DFT results

r²SCAN+U gives Mg2NiO3 [C2/m] a formation energy of -2.45 eV per atom.
r²SCAN+rVV10 gives LiInSnCl6 [P-31c] a formation energy of -1.50 eV per atom.
r²SCAN+U predicts that BaMn2(AsO4)2 [R-3] has a formation energy of -2.10 eV per atom.
r²SCAN+rVV10 gives thorium monoarsenide [Fm-3m] a formation energy of -1.61 eV per atom.
r²SCAN+rVV10 gives Ba4PNI2 [P2/m] a formation energy of -1.47 eV per atom.
DFT-r2SCAN predicts that Ti6ZnIn5 [Cmmm] has a formation energy of -0.26 eV per atom.
DFT (LDA) predicts that Li4SrSb2 [R-3m] has a formation energy of -0.83 eV per atom.
r²SCAN+rVV10 predicts that hydrogen selenide [Pbcm] has a formation energy of -0.01 eV per atom.
DFT (LDA) predicts that phosphorus sesquisulfide [R-3m] (remark: doubtful: it includes the strain energy of another functional's geometry) has a formation energy of -0.21 eV per atom. Experiment gives P4S3 (Pnma) a formation enthalpy of -155 kJ/mol (298 K, relative to red phosphorus).
DFT-r2SCAN gives Ag6Cu6Sb4SeS12 [I-43m] a formation energy of -0.26 eV per atom.
DFT-r2SCAN predicts that Sr3YbIrO6 [R-3c] has a formation energy of -2.69 eV per atom.
PBEsol+SOC predicts that TaNb2Pd3 [P4/mmm] (remark: doubtful: it includes the strain energy of another functional's geometry) has a formation energy of -0.31 eV per atom.
MACE-MPA-0 (a learned potential that was trained on PBE), at its own relaxed structure and not DFT's predicts that orthorhombic BaI2 [Pnma] has a formation energy of -1.80 eV per atom. Measurements on it find a formation enthalpy of -605 kJ/mol (298 K).
DFT-HSE06 gives ZnCd2 [Fm-3m] a formation energy of 0.07 eV per atom.
DFT-r2SCAN predicts that TcCoAl [I4mm] has a formation energy of -0.24 eV per atom.
PET-OMat-S (machine-learned potential) gives Ga2B2N3As [Cm] a formation energy of -0.23 eV per atom.
DFT-r2SCAN predicts that Na2RaPb4 [I4/mmm] has a formation energy of -0.37 eV per atom.
DFT (LDA) gives TiAg [Pmma] (remark: doubtful: it includes the strain energy of another functional's geometry) a formation energy of 0.09 eV per atom. In experiments on TiAg (P4/nmm), the formation enthalpy is -3.199 kJ/mol (powder, direct synthesis calorimetry).
WC predicts that LaYAg2 [Fm-3m] (remark: doubtful: it includes the strain energy of another functional's geometry) has a formation energy of -0.28 eV per atom.
r²SCAN+rVV10 predicts that ZrNb2O7 [P2_1/c] has a formation energy of -3.17 eV per atom.
DFT-r2SCAN gives ScIn2Te4 [Imma] a formation energy of -0.73 eV per atom.
DFT-r2SCAN predicts that Sr3Sm2PuN6 [C2/m] has a formation energy of -1.28 eV per atom.
r²SCAN+D3(BJ) gives ZnGeTeO6 [P312] (remark: doubtful: it includes the strain energy of another functional's geometry) a formation energy of -1.52 eV per atom.
TM predicts that HfTa2W3 [Amm2] (remark: doubtful: it includes the strain energy of another functional's geometry) has a formation energy of 0.03 eV per atom.
SCAN+rVV10 predicts that TiPdAl [P6_3/mmc] has a formation energy of -0.82 eV per atom.
DFT-r2SCAN gives Ca2NiGa7 [P-4m2] a formation energy of -0.43 eV per atom.
HSEsol predicts that Li2ZnF4 [Imma] has a formation energy of -2.83 eV per atom.
DFT-PBEsol predicts that NbCrGe [P-62m] has a formation energy of -0.33 eV per atom.
DFT-r2SCAN predicts that a random alloy of Ti0.25Sc0.75B2 [P6/mmm] has a formation energy of -0.94 eV per atom.
DFT-PBEsol predicts that LaPdMnGe2 [I-4m2] has a formation energy of -0.68 eV per atom.
DFT-r2SCAN predicts that TiMnRu2 [P4/mmm] has a formation energy of -0.50 eV per atom.
r²SCAN+rVV10 predicts that Y2RhSi2 [C2/m] (non-spin-polarized) has a formation energy of -1.04 eV per atom.